compound, symmetry, system, method, result, measured
CoCs₂P₄O₁₂, "P2₁/c, no. 14", -, hybrid DFT (HSE06), computed least direct gap 5.06 eV, -
K2NbBr6, P21/c, -, hybrid DFT (HSE06), computed least direct gap 1.45 eV, -
Rb₃K₁₁Se₃P₄O₁₆, "P1, no. 1", -, hybrid DFT (HSE06), computed least direct gap 2.17 eV; computed band gap with spin-orbit coupling 1.94 eV, -
willemite-type Zn₂GeO₄, -, structure from r2SCAN relaxation, DD-r2SCANH with spin-orbit coupling, computed least direct gap 5.67 eV, band gap = 4.68 eV
K2Na2CeO4, C2/m, -, hybrid DFT (HSE06), computed least direct gap 3.73 eV; computed band gap with spin-orbit coupling 3.66 eV, -
CuAs₄S₃Cl, "Pbcm, no. 57", -, hybrid DFT (HSE06), computed least direct gap 2.33 eV; computed band gap with spin-orbit coupling 2.33 eV, -
BaFe2(PO4)2, P1, -, GW (G0W0@HSE06), computed least direct gap 4.79 eV; computed band gap with spin-orbit coupling 4.79 eV; quasiparticle weight at valence top 0.75; quasiparticle weight at conduction bottom 0.77, BaFe2(PO4)2 (R-3): optical gap = 1.5 eV (optical spectroscopy)
Cu₂Na₂PoO₆, "C2/m, no. 12", -, r2SCAN+U, computed least direct gap 1.54 eV; computed band gap with spin-orbit coupling 1.43 eV, -
barium molybdenum oxide (Ba₂MoO₅), "P1, no. 1", -, hybrid DFT (HSE06), computed least direct gap 4.05 eV; density 4.77 g/cm³; energy above competing phases 36 meV/atom, -
gadolinium molybdenum oxide (Gd₄Mo₄O₁₁), "Pbam, no. 55", -, DFT (r2SCAN), computed least direct gap 0.30 eV; computed band gap with spin-orbit coupling 0.29 eV, -
Ag2Pb2NpO6, C2/m, -, r2SCAN+U, computed least direct gap 2.07 eV; computed band gap with spin-orbit coupling 1.77 eV, -
sodium magnesium manganese chloride (Na₂MgMnCl₆), "R3, no. 146", -, hybrid DFT (HSE06), computed least direct gap 5.67 eV, -
C₁₀H₁₄ClMnN₅O₅, "P-1, no. 2", -, hybrid DFT (HSE06), computed least direct gap 2.57 eV, -
lanthanum bismuth telluride (LaBi₃Te₆), "R3m, no. 160", -, hybrid DFT (HSE06), computed least direct gap 1.14 eV, -
Cs2KCrH6, Fm-3m, -, hybrid DFT (HSE06), computed least direct gap 4.82 eV, -
strontium copper antimonide (SrCuSb), "P6₃/mmc, no. 194", -, DFT (r2SCAN), computed least direct gap 0.78 eV; computed band gap with spin-orbit coupling 0.00 eV, -
C₁₇H₁₇N₃O, "P2₁, no. 4", -, hybrid DFT (HSE06), computed least direct gap 4.49 eV; computed band gap with spin-orbit coupling 4.49 eV, -
BaZnS2, Pnma, -, hybrid DFT (HSE06), computed least direct gap 2.79 eV; computed band gap with spin-orbit coupling 2.79 eV, -
Y3ScSe6, R-3, -, r2SCAN+rVV10, computed least direct gap 2.39 eV, -
lead manganese platinum oxide (PbMnPtO₆), "P-31c, no. 163", -, DFT (r2SCAN), computed least direct gap 0.26 eV; computed band gap with spin-orbit coupling 0.16 eV, -
cubic Pb2ScTaO6, Fm-3m, -, hybrid DFT (HSE06), computed least direct gap 3.65 eV; computed band gap with spin-orbit coupling 3.26 eV, -
calcium zirconium titanium oxide (CaZrTi₂O₇), "P-1, no. 2", -, hybrid DFT (HSE06), computed least direct gap 4.70 eV; computed band gap with spin-orbit coupling 4.63 eV, -
zinkosite (ZnSO₄), -, -, hybrid DFT (HSE06), computed least direct gap 6.32 eV, -
actinium copper plutonium nitride (AcCuPu₂N₄), "Cmcm, no. 63", -, hybrid DFT (HSE06), computed least direct gap 0.63 eV, -